Calculated properties

ReGaAl (space group I4mm) / r²SCAN / atomic volume 14.4 Å³/atom
tetragonal Cs₄InCl₅ (space group I4) / r2SCAN+rVV10 / atomic volume 38.6 Å³/atom
cubic TmIr (space group Pm3̄m) / r²SCAN / atomic volume 18.8 Å³/atom; vs experiment: volume = 18.85 Å³/atom (diffraction)
monoclinic Ba₂EuPuO₆ (space group P2₁/c) / r2SCAN+U / atomic volume 16.7 Å³/atom
rhombohedral Mg₄PdAu₃ (space group R3̄m) / r²SCAN / atomic volume 17.0 Å³/atom
cubic CsKTe (space group F4̄3m) / MACE-MPA-0 (machine-learned potential) / atomic volume 53.3 Å³/atom
orthorhombic LaMg₂TaN₄ (space group Pmn2₁) / r²SCAN / atomic volume 15.0 Å³/atom
trigonal Li₄Sr₃Mg₂Sb₂S₄ (space group P3̄m1) / r2SCAN+rVV10 / atomic volume 23.9 Å³/atom
tetragonal Ta₂FeCoIr₂Zn₂ (space group P4̄m2) / r²SCAN / atomic volume 14.1 Å³/atom
orthorhombic BaAu₂P₄ (space group Fddd) / PET-OMAD-S (machine-learned potential) / atomic volume 22.0 Å³/atom; vs experiment: volume = 22.54 Å³/atom (293 K, diffraction)
NaTaO2 (space group P63/mmc) / r²SCAN / atomic volume 10.8 Å³/atom
monoclinic BaLa₈Ir₅ (space group C2/m) / r²SCAN / atomic volume 34.0 Å³/atom
La2Fe4AsPN2 (space group Amm2), no spin / vdW-DF2 / atomic volume 15.2 Å³/atom
Sc2ZrTe2 (space group I4/mmm) / r²SCAN / atomic volume 27.4 Å³/atom
HgS0.5Te0.5 (space group P3221), random alloy / r2SCAN+rVV10 / atomic volume 27.7 Å³/atom
triclinic Tl₂URu₃O₁₂ (space group P1) / r²SCAN / atomic volume 15.6 Å³/atom
pyrochlore lutetium titanate / r²SCAN / atomic volume 11.4 Å³/atom
orthorhombic zinc monoantimonide (space group Pbca) / AM05 / atomic volume 23.9 Å³/atom; vs experiment: volume = 24.41 Å³/atom (diffraction)
triclinic C₈H₁₂CuN₆O₄ (space group P1̄) / r2SCAN+rVV10 / atomic volume 9.5 Å³/atom
rhombohedral YbFe₂O₄ (space group R3̄m) / PBEsol / atomic volume 11.9 Å³/atom; vs experiment: volume = 12.33 Å³/atom (diffraction)
hexagonal HfCo₄B (space group P6/mmm) / r²SCAN / atomic volume 11.4 Å³/atom
monoclinic Ag₂Cu₃Al₂ (space group C2/m), uniaxial strain ε = -3% along [001] / HSE06 / atomic volume 14.3 Å³/atom
orthorhombic Ta₃W₃Ti₂ (space group Immm) / HSE06 / atomic volume 16.8 Å³/atom
ZrGaSi2 (space group I4/mmm) / r²SCAN / atomic volume 16.1 Å³/atom
orthorhombic Ca₃Fe₂Sn₇ (space group Cmmm) / r²SCAN / atomic volume 25.1 Å³/atom
tetragonal CaAgTe₂ (space group P4/mmm) / WC / atomic volume 27.7 Å³/atom
tetragonal ordered PdIn₀.₅Ga₀.₅ (space group P4/mmm) / r²SCAN / atomic volume 16.0 Å³/atom
AuCuBi2O2Se2 (space group P-4m2) / PBEsol / atomic volume 17.7 Å³/atom
cubic Nb₃Sb₂Te₅ (space group I4̄3m) / r2SCAN+D4 / atomic volume 23.9 Å³/atom
hexagonal KYbO₂ (space group P6₃/mmc) / r²SCAN / atomic volume 15.4 Å³/atom
KPu2F6 (space group I4/mmm) / r²SCAN / atomic volume 16.8 Å³/atom
monoclinic Cd₄Hg₄Se₂TeS₅ (space group Cm) / PBEsol / atomic volume 27.1 Å³/atom